Pt4AuZn3 (I4/mmm, no. 139) by SevenNet-l3i5 (machine-learned potential) → volume per atom 15 Å³ per atom
HfAg2In (P2/m) by PBEsol → volume per atom 19 Å³ per atom
NiAs-type IrSn (P63/mmc), at 12 GPa by HSE06 → volume per atom 18 Å³ per atom; vs observed: IrSn (P63/mmc) at ambient pressure: volume = 19.05 Å³/atom (diffraction)
Sr3MnN3 (P6_3/m, no. 176), ferromagnetic (0001) planes stacked antiferromagnetically by r2SCAN → volume per atom 19 Å³ per atom
Cd2Sn2As3N (C2) by r2SCAN → volume per atom 24 Å³ per atom
Sc3As2Te (P-3m1, no. 164) by PBEsol → volume per atom 21 Å³ per atom
Sr3Rh3P2 (Pnma, no. 62) by r2SCAN → volume per atom 21 Å³ per atom
Cu2GeSe3 (Cm, no. 8) by MACE-MPA-0 (machine-learned potential) → volume per atom 22 Å³ per atom; vs observed: Cu2GeSe3 (Cc): volume = 21.48 Å³/atom (293 K, diffraction)
LuAgSe2 (P2_12_12_1, no. 19) by r2SCAN → volume per atom 24 Å³ per atom
AgPtSbS3 (P2_12_12_1, no. 19) by r2SCAN → volume per atom 22 Å³ per atom
Mg8Ir2Zn (C2/m, no. 12) by r2SCAN → volume per atom 18 Å³ per atom
Si-III by vdW-DF2 → volume per atom 20 Å³ per atom; vs observed: volume = 18.26 Å³/atom (diffraction)